According to r²SCAN+rVV10, a beryllium telluride (110)/indium nitride (11-20) stack has an interface separation energy of 1.28 J/m2, a shortest interatomic distance across the interface of 1.55 Å and an interface dipole of -0.02 eV.
At the r²SCAN+U+rVV10 shifted to the HSE06 gap level, Br2Cl4Tl2V (#12) shows a static refractive index n(0) of 2.29, a high-frequency dielectric constant of 5.26, a n(589 nm) of 2.74, a long-wavelength Δn of 0.067, a birefringence Δn at 589 nm of 0.344 and a direct absorption onset at α = 1 μm⁻¹ of 1.78 eV.
At the r²SCAN shifted to the HSE06 gap level, ClGeLaO3 (#12) shows a direct absorption onset at α = 1 μm⁻¹ of 6.07 eV, a calculated E_onset − Eg of 0.29 eV, a direct absorption onset at α = 10 μm⁻¹ of 6.39 eV, a direct contribution to the absorption coefficient at 589 nm of 0.00 per μm and a theoretical maximum power conversion efficiency of a 0.5 μm thick solar cell from direct absorption of 0.0 %.
At the DFT (r2SCAN) level, cadmium borohydride (Cd(BH4)2) (#102) shows a mean ε∞ of 2.97.
According to DFT (r2SCAN), La4YMg5 (P4/mmm) (remark: metallic, and in good metals electrons carry most of the heat) has a Pugh's ductility index (B/G) of 1.71, a longitudinal sound velocity of 3.87 km s⁻¹, a transverse wave speed cT of 2.22 km s⁻¹, a mean sound speed of 2.47 km s⁻¹, a θD of 235 K and a minimum lattice contribution to the thermal conductivity of 0.47 W/mK.
At the hybrid DFT (HSE06) level, Cl6F2Sr (#2) shows a calculated smallest direct gap of 3.06 eV and a calculated band-gap energy (incl. SOC) of 3.03 eV.
According to PET-OMAD-S (machine-learned potential), GeHfRh (#62) has a polycrystalline shear modulus in the Voigt-Reuss-Hill approximation of 69.26 GPa, a Hill-averaged Young's modulus of 182.7 GPa, a Poisson's ratio (Voigt–Reuss–Hill average) of 0.319, a polycrystalline longitudinal sound velocity of 4.625 km s⁻¹, a transverse acoustic velocity vT in polycrystalline form of 2.384 km s⁻¹ and a Debye temperature from elastic constants of 314.9 K. Measurements on GeHfRh (P-62m) find a Debye temperature of 310 K (single crystal, calorimetric, low-temperature specific heat in 1 T).
At the r²SCAN + SOC level, holes in BeCdP4Si2 (#82) shows a 300 K Seebeck coefficient when doped to 1e+18 carriers per cubic centimeter of 508 μV K⁻¹, a 300 K Seebeck coefficient when doped to 1e+19 carriers per cubic centimeter of 316 μV K⁻¹, a 300 K Seebeck coefficient when doped to 1e+20 carriers per cubic centimeter of 152 μV K⁻¹ and a 300 K Seebeck coefficient when doped to 1e+21 carriers per cubic centimeter of 74 μV K⁻¹.
According to r²SCAN, with independent particles, In5Te (Cm) has a thin-film extinction coefficient (k) at λ = 193 nm of 1.77 and a film refractive index at 193 nm of 0.52.
At the DFT-PBEsol level, KLaRu2O6 (P4/mmm) shows an electronic DOS in a window of about ±0.2 eV centered on the Fermi energy of 0.690 states/eV per atom and a degree of spin polarisation around EF of 7.12 %.
According to r²SCAN with HSE06 band edges, the V_Cd defect in wurtzite-derived cadmium germanium nitride (atomic chemical potentials pinned by the products of host decomposition) has a formation energy for EF in the middle of the band gap of 4.35 eV.
According to DFT (r2SCAN), La3Mg2Zn (#65) has a N(EF) of 1.04 per eV per atom.
According to DFT (r2SCAN), amorphous Ta62Si23B8Ni7 (remark: a learned potential made the glass) has a harmonic heat capacity at 100 K of 0.114 kJ/(kg K), a harmonic heat capacity at 150 K of 0.145 kJ/(kg K), a harmonic heat capacity at 200 K of 0.163 kJ/(kg K), a harmonic heat capacity at 250 K of 0.174 kJ/(kg K), a harmonic heat capacity at room temperature of 0.181 kJ/(kg K) and a harmonic heat capacity at 400 K of 0.189 kJ/(kg K).
At the DFT (r2SCAN) level, MgO2Pt (#65) shows a width of the hyperbolic region of 1.86 eV and an absorptive part ε2 of the interband dielectric function averaged from 800 to 2500 nm of 8.1.
According to r²SCAN+rVV10, a magnesium germanide (111)/arsenic telluride (001) stack has an interface separation energy of 0.67 J/m2, a shortest interatomic distance across the interface of 2.70 Å and an interface dipole of -1.42 eV.
At the r²SCAN+U level, GeNiO6Sb (#163) shows a mean net atomic charge of Ni from Bader analysis of 1.46 e, a mean net atomic charge of Ge from Bader analysis of 2.53 e, a mean net atomic charge of Sb from Bader analysis of 3.05 e and a mean net atomic charge of O from Bader analysis of -1.17 e.